DFT results

| compound | space group | experiment | method | result |
|---|---|---|---|---|
| KGaF3 | #162 | - | DFT (r2SCAN) | ρ 2.54 g/cm3; formation energy with respect to competing phases 74 meV per atom; cohesive energy 4.04 eV/atom |
| Cs2CuScCl6 | #225 | - | r²SCAN+rVV10 | ρ 3.80 g/cm3; formation energy with respect to competing phases 21 meV per atom; cohesive energy 3.91 eV/atom |
| CsRb4AgBi2 | #166 | - | r²SCAN+rVV10 | ρ 4.83 g/cm3; cohesive energy 2.01 eV/atom |
| La3Fe2Ta2O12 | #1 | - | DFT (PBE) | ρ 7.07 g/cm3; formation energy with respect to competing phases 83 meV per atom; cohesive energy 6.73 eV/atom; DOS at E_F 0.22 per eV per atom |
| Bi2InS4Cl | #12 | - | r²SCAN+rVV10 | ρ 6.23 g/cm3; formation energy with respect to competing phases -17 meV per atom; cohesive energy 3.39 eV/atom |
| IrAsSe | #31 | IrAsSe (pyrite type, Pa-3): density = 10.97 g/cm³ (298 K, X-ray density) | r²SCAN+rVV10 | ρ 10.52 g/cm3; formation energy with respect to competing phases 36 meV per atom; cohesive energy 5.05 eV/atom |
| CsLiFe2S4 | #8 | - | DFT (r2SCAN) | ρ 2.77 g/cm3; formation energy with respect to competing phases 107 meV per atom; cohesive energy 3.83 eV/atom |
| Cs2BeSiS4 | #5 | - | r²SCAN+rVV10 | ρ 3.21 g/cm3; formation energy with respect to competing phases -19 meV per atom; cohesive energy 4.16 eV/atom |
| HgZn2S3 | #44 | - | r²SCAN+rVV10 | ρ 5.59 g/cm3; formation energy with respect to competing phases 21 meV per atom; cohesive energy 2.93 eV/atom |
| L12 YPt3 | #221 | a = 4.076 Å | DFT (PBEsol) | ρ 16.69 g/cm3; mean distance to the closest neighbouring atom 2.873 Å; unit-cell parameter a 4.063 Å; mean distance between the yttrium site and the 12 closest atoms 2.873 Å |
| LiNi4ZnGe2 | #123 | - | DFT (r2SCAN) | ρ 8.17 g/cm3; cohesive energy 3.95 eV/atom; DOS at E_F 0.53 per eV per atom |
| NaCrAs | #62 | - | r²SCAN+rVV10 | ρ 4.25 g/cm3; formation energy with respect to competing phases 27 meV per atom; cohesive energy 3.05 eV/atom; DOS at E_F 0.28 per eV per atom |